Calculated properties

ordered Sr₀.₅Ca₀.₅O (space group I4₁/amd, tetragonal)
functional: DFT (r2SCAN)
formation energy relative to the convex hull: 35 meV atom⁻¹
E_coh per atom: 5.45 eV/atom
ρ: 4.27 g/cm^3

Al₇P₄Sb₃ (space group R3, rhombohedral), (112̄0) plane strained biaxially by -3%
functional: PET-OMat-S (machine-learned potential)
strain energy Es: 18.84 meV atom⁻¹
⟨σ∥⟩ (tension positive): -4.202 GPa

chalcopyrite MgSiP₂
functional: a model fitted to full electron-phonon transport (PBEsol, on bands fitted to HSE06's, with spin-orbit coupling)
peak directionally averaged thermoelectric power factor for holes, predicted by a model fit to full matrix elements: 9.5 μW/(cm K²)

Pb4MgS5 (space group R-3m)
functional: r²SCAN+rVV10
shear modulus: 32 GPa
Young's modulus E: 82 GPa

ordered K₀.₅Li₀.₅Se (space group I4̄2d, tetragonal)
functional: r²SCAN+rVV10
bare intraband plasma frequency ħω_p: 3.56 eV
lowest of the three principal unscreened plasma energies: 0.03 eV
lowest plasmon excitation energy: 2.19 eV
optical transparency window width ΔE above the plasmon: 0.52 eV
solar absorptance of an opaque sample: 53 %
visible light transmittance of a 10 nm film: 96 %

SnZrSr₂O₆ (space group Fm3̄m, cubic)
functional: DFT (r2SCAN)
per-atom electron population of the occupied Zr(4d) states: 1.9
centroid of the occupied Zr 4d PDOS (E_VBM = 0): -2.99 eV
per-atom electron population of the occupied Sn(5s) states: 0.6
centroid of the occupied Sn 5s PDOS (E_VBM = 0): -6.24 eV
per-atom electron population of the occupied Sn(5p) states: 0.9
centroid of the occupied Sn 5p PDOS (E_VBM = 0): -3.79 eV

TlBF₄ (space group Pnma, orthorhombic)
functional: DFT (r2SCAN)
density-of-states mass of conduction electrons: 1.2 mₑ
effective DOS Nc (T = 300 K): 3.5e+19 per cm³
gap to the next-higher conduction band: 0.00 eV
hole eff. mass: 4.0 mₑ
hole DOS effective mass: 6.3 mₑ
effective density of states in the valence band at room temperature: 4e+20 per cm³

ordered Ga₀.₅Al₀.₅P₀.₇₅Sb₀.₂₅ (space group R3m, rhombohedral), +2.25% [0001]/[11̄00] shear strain
functional: hybrid DFT (HSE06)
calculated direct band gap: 0.860 eV
strain energy Es: 1.465 meV atom⁻¹
shear stress component: 0.933 GPa

CuPt₂Mo (space group Pmmm, orthorhombic)
functional: r²SCAN+SOC
calculated VBM–CBM gap: 0.0 eV

C₁₉H₁₂INO (space group P2₁, monoclinic)
functional: r²SCAN+rVV10
effective electron mass in the a direction: 3.5 mₑ
electron effective mass me* along the b direction: 9.8 mₑ

Sr2GdUO6 (space group Fm-3m)
functional: hybrid DFT (HSE06)
largest sphere-integrated Gd moment magnitude: 6.83 Bohr magnetons
largest sphere-integrated U moment magnitude: 0.86 Bohr magnetons

HgZnSeS (space group R3m)
functional: HSE06 with spin–orbit coupling
intrinsic S at T = 900 K (DOS scattering model): -650 μV K⁻¹

perovskite YTiO3 (space group Pnma)
functional: hybrid DFT (HSE06)
calculated VBM–CBM gap: 2.1 eV
lab value: band gap 0.6 eV (single crystal, 4 K, absorption onset)

Ag3VSeS3 (space group R3m)
functional: r²SCAN+rVV10
shear modulus: 8.7 GPa
Young's modulus E: 23.6 GPa
Poisson ratio (ν): 0.35
ρ: 4.32 g/cm^3
bulk modulus: 25.7 GPa
universal anisotropy: 2.5

ordered Cs₀.₅Rb₁.₅PdH₄ (space group P4̄, tetragonal)
functional: HSE06+BSE
first bright exciton energy EX: 2.986 eV

Sc₅Ca (space group Cm, monoclinic)
functional: DFT (r2SCAN)
calculated VBM–CBM gap: 0.0 eV